First-principles data

α-ThSi2-type LaSi₂ (#141)
functional: r²SCAN
lowest q = 0 optical phonon frequency ν_opt (minus sign if imaginary): 106.8 cm-1

GaAl₂As₂Sb (#119)
functional: PET-OMAD-S+D3(BJ) (machine-learned potential)
lowest q = 0 optical phonon frequency ν_opt (minus sign if imaginary): 62.96 cm-1

Cd₂SSe (#123), [001] axis strained by +1.6%, remaining dimensions unchanged
functional: r2SCAN+D4
lowest q = 0 optical phonon frequency ν_opt (minus sign if imaginary): 42.99 cm-1

NiCuSi (#216)
functional: GGA-PBEsol
lowest q = 0 optical phonon frequency ν_opt (minus sign if imaginary): 230.4 cm-1

TaW₂ (#139)
functional: GGA-PBEsol
lowest q = 0 optical phonon frequency ν_opt (minus sign if imaginary): 162.4 cm-1
phonon contribution to the basal-plane electrical resistivity at 300 K: 3.358 μΩ cm
ρ_c (phonon-limited, 300 K): 4.012 μΩ cm
electron-phonon interaction constant lambda: 0.153
electronic mean free path at T = 300 K: 29.04 nm

WTaAl2 (P4/mmm), on the lattice of TiTaAl2
functional: GGA-PBEsol
lowest q = 0 optical phonon frequency ν_opt (minus sign if imaginary): 77.69 cm-1

beta-Sn (I41/amd), at 3 GPa
functional: GGA-PBEsol
lowest q = 0 optical phonon frequency ν_opt (minus sign if imaginary): 47.11 cm-1

In₂GaAsSb₂ (#119)
functional: GGA-PBEsol
lowest q = 0 optical phonon frequency ν_opt (minus sign if imaginary): 43.97 cm-1

CsCl-type RuGa, +2% (110) biaxial strain, out-of-plane dimension fixed
functional: GGA-PBEsol
lowest q = 0 optical phonon frequency ν_opt (minus sign if imaginary): 189.2 cm-1
electron-phonon interaction constant lambda: 0.740
electronic mean free path at T = 300 K: 4.353 nm

L12 ScAl₃, under 10 GPa pressure
functional: GGA-PBEsol
lowest q = 0 optical phonon frequency ν_opt (minus sign if imaginary): 278.7 cm-1
electron-phonon interaction constant lambda: 0.158
electronic mean free path at T = 300 K: 29.33 nm

cubic KTaO₃, (001)-plane biaxial strain: -0.8%
functional: GGA-PBEsol
lowest q = 0 optical phonon frequency ν_opt (minus sign if imaginary): -44.94 cm-1
average high-frequency dielectric constant: 5.525
directionally averaged long-wavelength refractive index: 2.351
Δn (n_e − n_o): 0.009
measured: unstrained KTaO3 (Pm-3m): electronic permittivity 4.592, refractive index 2.229 (single crystal, at 633 nm)

wurtzite AlN (#186), under 2 GPa pressure
functional: MEAM (force field)
lowest q = 0 optical phonon frequency ν_opt (minus sign if imaginary): 195.6 cm-1

marcasite-type FeSe2 (Pnnm)
functional: GGA-PBEsol
lowest q = 0 optical phonon frequency ν_opt (minus sign if imaginary): 149.4 cm-1
orientation-averaged phonon thermal conductivity at 300 K: 30.35 W/m-K
direction-averaged lattice contribution to the thermal conductivity at 300 K with every element isotopically pure: 36.08 W/m-K
measured: thermal conductivity 7.96 W/(m K) (polycrystal, 99.7% dense, 300 K, less the electrons' part, laser flash)

LiBC (P63/mmc), at 6 GPa
functional: GGA-PBEsol
lowest q = 0 optical phonon frequency ν_opt (minus sign if imaginary): 195.6 cm-1
orientation-averaged phonon thermal conductivity at 300 K: 97.81 W/m-K
κ_L (⊥ c, 300 K): 133.3 W/m-K
direction-averaged lattice contribution to the thermal conductivity at 300 K with every element isotopically pure: 112.7 W/m-K

VMoN₂ (#44)
functional: GGA-PBEsol
lowest q = 0 optical phonon frequency ν_opt (minus sign if imaginary): 272.9 cm-1
electron-phonon interaction constant lambda: 0.358
electronic mean free path at T = 300 K: 7.773 nm

TaNbRu₂ (#123)
functional: GGA-PBEsol
lowest q = 0 optical phonon frequency ν_opt (minus sign if imaginary): 107.4 cm-1

AgCuAl2 (P-6m2)
functional: EAM (force field)
remark: doubtful: it relaxed to a cell whose proportions differ from the given one's by over 8%
lowest q = 0 optical phonon frequency ν_opt (minus sign if imaginary): 54.26 cm-1

AlB2-type HfB₂
functional: GGA-PBEsol
lowest q = 0 optical phonon frequency ν_opt (minus sign if imaginary): 450.8 cm-1
phonon contribution to the basal-plane electrical resistivity at 300 K: 4.401 μΩ cm
electron-phonon interaction constant lambda: 0.122
electronic mean free path at T = 300 K: 49.19 nm
measured: resistivity 9 μΩ cm (hexagonal)

diamond (C), [001] axis strained by +1.6%, remaining dimensions unchanged
functional: GGA-PBE
lowest q = 0 optical phonon frequency ν_opt (minus sign if imaginary): 1273 cm-1

GaAl₂P₂Sb (#156)
functional: LDA
lowest q = 0 optical phonon frequency ν_opt (minus sign if imaginary): 58.00 cm-1

hcp Cd, sheared by +3% between the [0001] and [11-20] axes
functional: PET-OMat-S (machine-learned potential)
lowest q = 0 optical phonon frequency ν_opt (minus sign if imaginary): 21.41 cm-1

δ′-NbN (P63/mmc)
functional: r²SCAN
lowest q = 0 optical phonon frequency ν_opt (minus sign if imaginary): 174.5 cm-1
phonon contribution to the basal-plane electrical resistivity at 300 K: 19.65 μΩ cm
ρ_c (phonon-limited, 300 K): 15.68 μΩ cm
electron-phonon interaction constant lambda: 0.184
electronic mean free path at T = 300 K: 15.44 nm
measured: NbN (cubic, Fm-3m): resistivity 58 μΩ cm; NbN (phase not stated): resistivity 78 μΩ cm, electron–phonon coupling constant 0.95 (femtosecond pump-probe reflectivity)

RuPtAgTa (#216)
functional: r²SCAN
lowest q = 0 optical phonon frequency ν_opt (minus sign if imaginary): 130.5 cm-1

Hf₃ZrN₄ (#187)
functional: r²SCAN
lowest q = 0 optical phonon frequency ν_opt (minus sign if imaginary): 91.76 cm-1

AcI₃ (#176)
functional: GGA-PBEsol
lowest q = 0 optical phonon frequency ν_opt (minus sign if imaginary): 51.56 cm-1
average high-frequency dielectric constant: 5.159
directionally averaged long-wavelength refractive index: 2.271
Δn (n_e − n_o): 0.092

α-Mg₃Sb₂, uniaxial [11-20] strain of +2%
functional: GGA-PBEsol
lowest q = 0 optical phonon frequency ν_opt (minus sign if imaginary): 72.94 cm-1

In₂PAs (#166)
functional: PET-OMat-S (machine-learned potential)
lowest q = 0 optical phonon frequency ν_opt (minus sign if imaginary): 39.37 cm-1

BAl2AsSb2 (I-4m2)
functional: PET-OMAD-S+D3(BJ) (machine-learned potential)
lowest q = 0 optical phonon frequency ν_opt (minus sign if imaginary): 69.03 cm-1

zincblende ZnS (#216), (001)-plane biaxial strain: -3%
functional: GGA-PBEsol
lowest q = 0 optical phonon frequency ν_opt (minus sign if imaginary): 288.0 cm-1
orientation-averaged phonon thermal conductivity at 300 K: 43.74 W/m-K
κ_L (⊥ c, 300 K): 42.09 W/m-K
c-axis component of the lattice thermal conductivity tensor at 300 K: 47.02 W/m-K
direction-averaged lattice contribution to the thermal conductivity at 300 K with every element isotopically pure: 51.46 W/m-K
measured: ZnS (cubic, F-43m): thermal conductivity 27 W/(m K) (single crystal, undoped); unstrained ZnS (F-43m): thermal conductivity 18.6 W/(m K) (polycrystal, 99.99% dense, 300 K, steady-state longitudinal heat flow); unstrained ZnS (sphalerite, F-43m): thermal conductivity 26.6 W/(m K) (single crystal, 273 K)

PtCu3 (Pm-3m), -1.2% uniaxial strain along [001]
functional: PET-OMat-S (machine-learned potential)
lowest q = 0 optical phonon frequency ν_opt (minus sign if imaginary): 137.7 cm-1

RhPtNiAl₃ (#99)
functional: GGA-PBEsol
lowest q = 0 optical phonon frequency ν_opt (minus sign if imaginary): 82.45 cm-1

Ag₂SiO₃ (#63)
functional: PET-OMAD-S (machine-learned potential)
lowest q = 0 optical phonon frequency ν_opt (minus sign if imaginary): 22.61 cm-1